Calculated properties

DFT (r2SCAN) run on Mg2MnAu9 (space group #123) finished: average volume per atom = 17.2 Å³ per atom
DFT (r2SCAN) run on ScTiCN (space group #123) finished: average volume per atom = 10.8 Å³ per atom
DFT-PBEsol run on BeHg2Zn2Se5 (space group #119), uniaxially strained by -2.4% along [100] finished: average volume per atom = 23.3 Å³ per atom
r²SCAN+rVV10 run on NaLiCoS2 (space group #8) finished: average volume per atom = 17.4 Å³ per atom
DFT (r2SCAN) run on TaRh3Ga2 (space group #123) finished: average volume per atom = 14.2 Å³ per atom
r²SCAN+rVV10 run on Bi (space group Cmcm) finished: average volume per atom = 33.7 Å³ per atom [experiment: Bi (R-3m): volume = 35.38 Å³/atom (diffraction)]
DFT (r2SCAN) run on Mg2CrN3 (space group #15) finished: average volume per atom = 11.0 Å³ per atom
SOGGA run on Y5Pb2O12 (space group #12) finished: average volume per atom = 13.9 Å³ per atom
PET-OMat-S (machine-learned potential) run on Ta2Ru7Co (space group #156) finished: average volume per atom = 14.4 Å³ per atom
DFT (r2SCAN) run on Pd2Au5AgHg (space group P-1), P-1 order with 0% unlike pairs finished: average volume per atom = 17.3 Å³ per atom
DFT (r2SCAN) run on Fe15RuPt40 (space group #1) finished: average volume per atom = 14.7 Å³ per atom
r²SCAN+rVV10 run on Ir2VO7 (space group #129) finished: average volume per atom = 12.0 Å³ per atom
DFT (r2SCAN) run on V2W3MoO17 (space group #2) finished: average volume per atom = 13.9 Å³ per atom
DFT (r2SCAN) run on Ga4GeO4 (space group #82) finished: average volume per atom = 15.6 Å³ per atom
DFT (r2SCAN) run on AuRhS2 (space group R-3m) finished: average volume per atom = 19.0 Å³ per atom
Stillinger-Weber (force field) run on Zn3S2Se (space group #186), at 4 gigapascals finished: average volume per atom = 20.0 Å³ per atom